DFT (r2SCAN) gives intermetallic CrFe₂Ir [I4̄m2] a magnetisation of 0.72 T and a spin polarisation at Fermi level of -41 %.

DFT (r2SCAN) gives Sr2Pd4AgSn3 [P-4m2] a states at the Fermi level per eV per atom of its element (Sr 4d) of 0.42, a states at the Fermi level per eV per atom of its element (Pd 4d) of 0.25, a states at the Fermi level per eV per atom of its element (Ag 4d) of 0.054, a states at the Fermi level per eV per atom of its element (Sn 5s) of 0.047 and a states at the Fermi level per eV per atom of its element (Sn 5p) of 0.66.

DFT (r2SCAN) predicts that BiSeO [I4/mmm] (ε_[001] = -1%, uniaxial) has a lowest optical phonon at the zone centre (negative if imaginary) of 50.42 cm⁻¹.

MACE-MPA-0 (machine-learned potential) predicts that Cs2SnO2 [P-1] has a shear modulus (Hill average) of 7.13 GPa, a Young's modulus (Hill average) of 18.93 GPa, a Poisson's ratio (Hill average) of 0.328, a longitudinal speed of sound in a polycrystal of 2.438 km/s, a transverse speed of sound in a polycrystal of 1.235 km/s and an elastic Debye temperature of 133.2 K.

hybrid DFT (HSE06) gives tellurium dioxide [P4̄2₁m] a calculated least direct gap of 5.02 eV. Experimentally, TeO2 (alpha-TeO2 (paratellurite), P41212) has a smallest direct gap of 3.79 eV (powder, diffuse reflectance spectroscopy).

HSE06 + SOC predicts that hole-type charge carriers in barium niobium oxide BaNb₂O₄ [Pbcm] has a highest power factor over relaxation time (300 K) of 3.1 ×10¹⁰ W/(m K² s), a highest power factor over relaxation time (600 K) of 8.0 ×10¹⁰ W/(m K² s) and a highest power factor over relaxation time (900 K) of 15 ×10¹⁰ W/(m K² s).

DFT (r2SCAN) gives recoil-free γ-ray resonance absorption by tin-119 in intermetallic HfNb₂Sn [P4/mmm] an isomer shift against CaSnO3 or SnO2 (Sn) of 1.42 mm/s, a quadrupole splitting (Sn) of -0.26 mm/s, a field gradient Vzz (Sn) of 3.10 ×10²¹ V/m² and a field gradient's asymmetry (Sn) of 0.00.

PBEsol+DMFT gives the hafnium cobalt nitride Hf₂CoN [Cmcm] a largest lasting moment of a d shell in the paramagnet of 0.288 μB, a largest instantaneous moment of a d shell of 1.456 μB and a mass enhancement of the quasiparticles of 1.292.

DFT (r2SCAN) predicts that CsRu(PO₄)₂ [P3̄] has a net magnetic moment of 0.00 μB per atom.

DFT (r2SCAN) predicts that NaLa(CO₃)₂ [Pmc2₁] (remark: signs depend on the cell's orientation) has a piezoelectric stress coefficient (e15) of -0.09 C/m², a piezoelectric stress coefficient (e24) of 0.03 C/m², a piezoelectric stress coefficient (e31) of -0.17 C/m², a piezoelectric stress coefficient (e32) of 0.07 C/m² and a piezoelectric stress coefficient (e33) of 0.08 C/m².

DFT (r2SCAN) predicts that FeNi3 [Pnma] has a magnetisation of 1.36 T and a spin polarisation at Fermi level of -62 %. In experiments on FeNi3 (Cu3Au type, Pm-3m), the saturation magnetisation is 1.257 T (ordered, approximate).

DFT (r2SCAN) gives CaCoPN [P4/nmm] a mean Bader basin volume (Ca) of 11.9 Å³, a mean Bader basin volume (Co) of 11.5 Å³, a mean Bader basin volume (P) of 12.5 Å³ and a mean Bader basin volume (N) of 16.7 Å³.